Compound, Symmetry, System, Functional, Remark, Result, lab value
Ra₂LuSbO₆, Fm-3m, -, DFT-r2SCAN, -, calculated VBM–CBM gap 4.00 eV, -
CsAuF₃, I4/mmm, -, DFT-r2SCAN, -, clamped-ion permittivity ε_∞ computed with the r2SCAN functional 6.20, -
K₂Cd₃Te₄, P4₂/mcm, -, r2SCAN+rVV10, -, ρ_calc 4.97 g/cm³; cohesive energy (E_coh) 2.53 eV atom⁻¹, "K2Cd3Te4 (orthorhombic): density 4.93 g/cm³ (193 K, calculated from X-ray cell)"
LiPdAl₂, Fm-3m, -, revTPSS, -, average DOS within approximately ±0.2 eV of the Fermi level 0.223 states/eV per atom; mean magnitude of the group velocity on the Fermi surface 10.77 10⁵ m/s, -
copper(II) hydroxyfluoride, P2₁/c, -, a study of an altermagnet's splitting in HSE06 (with r2SCAN's k-mesh correction), from a coarse k-mesh, mean AM spin splitting at the HSE06 level 0.069 eV, -
(010)-oriented PtPdGe₂ surface, Pmc2₁, 12.3 Å thin film, DFT-PBEsol, -, average DOS within approximately ±0.2 eV of the Fermi level 0.461 states/eV per atom, -
hexagonal close-packed zinc metal, -, +1.2% isotropic strain within the (0001) plane, DFT-PBEsol, -, ρλ along the c-axis 6.566 10⁻¹⁶ Ω m²; energy relative to the unstrained structure 2.709 meV/atom; avg. in-plane stress (+ = tension) 1.648 GPa, -
Rb₅Na₇Lu₄F₂₄, P1, -, DFT-r2SCAN, -, ρ_calc 4.55 g/cm³; signed distance to the hull of all other phases (positive above) 33 meV/atom; cohesive energy (E_coh) 4.78 eV atom⁻¹, -
ScPt₂Sn, P6₃/mmc, -, DFT-r2SCAN, -, ρ_calc 12.33 g/cm³; cohesive energy (E_coh) 5.67 eV atom⁻¹; Fermi-level density of states 0.40 per eV per atom, -
PdTa₂S₆, C2/m, -, DFT-r2SCAN, -, average volume per atom 18.9 A^3/atom, volume 19.25 Å³/atom (diffraction)
wurtzite beryllium telluride, -, -, DFT-PBEsol, -, average volume per atom 22.0 A^3/atom, -
cubic dilithium sulfide, -, -, DFT-PBEsol, -, G_Hill 33.62 GPa; E_Hill 79.66 GPa; elastic stiffness c11 85.85 GPa; elastic stiffness c12 20.23 GPa; elastic stiffness c44 34.17 GPa, -